Calculated properties

formula & space group & system & theory & relative weight of the Wigner coherence term in κ_lat at 300 K (BTE with an ML interatomic potential) [%] & four-phonon scattering rate normalized to the total rate for heat-carrying phonons at 300 K (BTE with MLP force constants) [%] & phonon mean free path at which the normalized cumulative κL reaches 0.5 (BTE with an MLFF, T = 300 K) [nm] & lattice thermal conductivity κa at 300 K (Boltzmann transport, ML potential) [W m-1 K-1] & κL along b at 300 K (BTE, MLIP) [W m-1 K-1] & κph ∥ c (300 K, BTE, ML potential) [W m-1 K-1] & experiment \\
\hline
ordered Ga₀.₅Al₀.₅As & #160 & temperature: 300 & Boltzmann equation in PET-MAD, on a structure that the potential relaxed and DFT didn't & 0.18 & 11.1 & 181.4 & 42.65 & 42.65 & 35.16 & Ga0.5Al0.5As (alloy, F-43m): thermal conductivity = 11 W/(m K) (alloy) \\
CdSe & #216 & temperature: 300 & Boltzmann equation in PET-MAD, on a structure that the potential relaxed and DFT didn't & 2.12 & 44.8 & 282.8 & 9.61 & 9.61 & 9.61 & CdSe (hexagonal, point group 6mm, P63mc): thermal conductivity = 6.2 W/(m K) (single crystal, in the basal plane, 293 K), thermal conductivity = 6.9 W/(m K) (single crystal, along c, 293 K) \\
CuV₂O₆ & #2 & temperature: 300 & Boltzmann equation in PET-OMat, on a structure that the potential relaxed and DFT didn't & 9.44 & 15.7 & 5.1 & 5.12 & 3.68 & 3.42 & - \\
chernovite-(Y) (YAsO₄) & - & temperature: 300 & Boltzmann equation in PET-MAD, on a structure that the potential relaxed and DFT didn't & 2.78 & 6.0 & 36.1 & 10.71 & 10.71 & 20.03 & - \\
CdTe & F-43m & temperature: 300 & Boltzmann equation in PET-MAD, on a structure that the potential relaxed and DFT didn't & 2.10 & 37.3 & 174.1 & 5.61 & 5.61 & 5.61 & thermal conductivity = 0.06 W/(cm K), or 6 W/(m K) (zincblende), thermal conductivity = 7.5 W/(m K) (300 K) \\
Al₂SnSe & #122 & temperature: 300 & Boltzmann equation in PET-MAD, on a structure that the potential relaxed and DFT didn't & 1.00 & 14.0 & 162.4 & 9.13 & 9.13 & 7.81 & - \\